Simulation summary

| formula | space group | case | measured | theory | remark | result |
|---|---|---|---|---|---|---|
| Nb1 O24 P6 Ti3 V2 | No. 146 | - | - | r2SCAN+U | - | volume 13 Å³ per atom |
| Cs1 Hg1 Sb1 Te3 | No. 36 | - | - | r2SCAN+rVV10 | - | theoretical least direct gap with spin-orbit coupling 0.63 eV |
| La3 O8 Pu1 Rb4 | No. 166 | - | - | DFT (r2SCAN) | - | magnetisation 0.19 T |
| thoreaulite (Ta₂SnO₆) | - | at 20 GPa | - | RS-DDH | - | theoretical band gap 2.3 eV |
| Be1 Hg1 S2 | No. 33 | (100) surface plane, 16.0 Å slab | - | r2SCAN+SOC | - | surface ionization energy 6.2 eV |
| Cu3 Hf2 Ni1 | No. 99 | - | - | DFT (r2SCAN) | - | magnetisation 0.034 T; spin polarisation at Fermi level 9 % |
| Ga1 O6 Sc3 | No. 148 | hole-type charge carriers | - | HSE06+SOC | - | Seebeck coefficient at 900 K (doping 1e+18 per cm³) 857 μV/K; Seebeck coefficient at 900 K (doping 1e+19 per cm³) 658 μV/K; Seebeck coefficient at 900 K (doping 1e+20 per cm³) 460 μV/K; Seebeck coefficient at 900 K (doping 1e+21 per cm³) 263 μV/K |
| La4Cu6MnS10 | P-1 | neutral Mn vacancy, Mn-rich | - | DFT (r2SCAN) | - | unrelaxed formation energy 2.56 eV |
| Mn2 Rh1 V3 | No. 123 | - | - | DFT (r2SCAN) | - | theoretical band gap 0.0 eV |
| F1 H3 N4 Zn8 | No. 21 | - | - | hybrid DFT (HSE06) | - | density 5.875 g/cm³; mean distance to the nearest neighbour 2.011 Å; lattice constant a 5.726 Å; lattice constant b 10.33 Å; lattice constant c 5.743 Å; mean distance from F to its 4 nearest neighbours 2.160 Å |
| N8 P4 Pb1 Sn1 | No. 160 | (011̄2) surface plane | - | r2SCAN+rVV10 | may be polar | surface energy 1.5 J/m² |
| NaLiS | P4/nmm | at 300 K | - | DFT (r2SCAN) | - | lattice thermal conductivity within one 100 nm grain (a) 3.8 W/(m K); lattice thermal conductivity within one 100 nm grain (b) 3.8 W/(m K); lattice thermal conductivity within one 100 nm grain (c) 3.0 W/(m K) |
| gamma-TiAl | No. 123 | (110) surface plane | - | r2SCAN+rVV10 | - | work function 4.2 eV |
| Fe1 Ir2 Sr2 | No. 71 | - | - | DFT (r2SCAN) | - | states at Fermi level with spin-orbit coupling 0.55 per eV per atom |
| Bi4 N3 P1 Sr12 | No. 229 | - | - | r2SCAN+rVV10 and r2SCAN | - | strongest infrared line 200 cm-1; strongest infrared line's intensity 9022 km/mol; total infrared intensity 17507 km/mol; highest polar longitudinal frequency 430 cm-1 |
| Al4 Sn2 Y3 | No. 12 | - | - | DFT (r2SCAN) | - | interband ε2 (0.5 eV) 22; interband ε2 (0.75 eV) 18; interband ε2 (1 eV) 22; interband ε2 (1.25 eV) 25; interband ε2 (1.5 eV) 28; interband ε2 (2 eV) 26 |
| interface between W (110) and MgAl₂O₄ (001) (spinel type) | - | - | - | r2SCAN+rVV10 with HSE06 band edges | - | electron barrier 3.09 eV |
| Hf1 Rh1 Si1 | No. 62 | - | - | DFT (r2SCAN) | - | volume 16 Å³ per atom |
| Na2 Se3 | No. 62 | point defect As_Se, 4c position, (x, y, z) = (0.38, 0.25, 0.2) | - | r2SCAN with HSE06 band edges | - | transition level above valence band (+1/0) 0.28 eV; transition level below conduction band (+1/0) 1.12 eV; transition level above valence band (0/-1) 1.16 eV; transition level below conduction band (0/-1) 0.24 eV |
| As1 Fe1 Mn1 | No. 62 | - | - | DFT (r2SCAN) | - | magnetisation 0.51 T; spin polarisation at Fermi level 5 % |
| Cu2 P2 Si1 | No. 122 | - | - | PET-OMAD-S (machine-learned potential) | - | volume 15 Å³ per atom |
| Fe14 O15 | No. 2 | - | - | r2SCAN+U | - | mean phonon frequency (Fe) 204 cm-1; mean phonon frequency (O) 388 cm-1 |
| In1 Si1 Te3 | No. 162 | point defect Se_Te, at the chemical potential limit most favorable to the defect | - | r2SCAN+rVV10 with HSE06 band edges | - | formation energy with Fermi level at valence band top (charge 0) 0.08 eV |
| Al4 Au3 Si2 Y2 | No. 65 | - | - | DFT (r2SCAN) | - | unscreened plasma energy of free electrons 4.51 eV; least unscreened plasma energy over polarisations 3.17 eV; lowest plasmon 15.51 eV; plasmonic quality −ε1/ε2 at 633 nm 0.30; sunlight absorbed by an opaque piece 40 %; daylight through a 10 nm film 34 % |
| Ca1 K2 O12 Pu3 | No. 2 | - | - | r2SCAN+U | - | quadrupole coupling size (Ca) 0.851 MHz; highest NQR line (Ca) 0.178 MHz |
| Cs1 Gd1 Se3 Zn1 | No. 63 | - | - | r2SCAN+rVV10 | - | Neel temperature 3.8 K; mean field temperature 9.0 K; Curie Weiss temperature -8.9 K; magnon bandwidth 0.67 meV; fastest magnon speed 0.41 km/s |
| Bi1 O2 | No. 136 | - | Bi1 O2 (C2/c): optical gap 2.0 eV (at an unstated temperature) | DFT (r2SCAN) | - | theoretical band gap 0.0 eV |
| Ni5PdAgBi | Amm2 | - | - | hybrid DFT (HSE06) | doubtful: the cell isn't fully relaxed | theoretical band gap 0.0 eV |
| TiV2 | I4/mmm | (101) surface | - | DFT (PBEsol) | - | work function 3.9 eV |
| K1 Na2 O4 V1 | No. 121 | - | - | hybrid DFT (HSE06) | - | theoretical band gap 5.7 eV |
| O9 Si3 Sr1 Ti1 | No. 188 | - | - | DFT (r2SCAN) | - | strongest Raman line 937 cm-1; strongest Raman line percent of area 15; strongest Raman line efficiency 40 ×10⁻⁹ per cm per sr; total Raman efficiency 260 ×10⁻⁹ per cm per sr; mean electronic permittivity 3.09 |
| Ca6N2Te3 | R-3c | - | - | r2SCAN and r2SCAN+rVV10 | - | electronic permittivity 6.00; ionic permittivity 7.82; refractive index 2.45; birefringence 0.047; reflectance below the gap 0.177; electronic polarisability 40.3 Å³ per formula unit |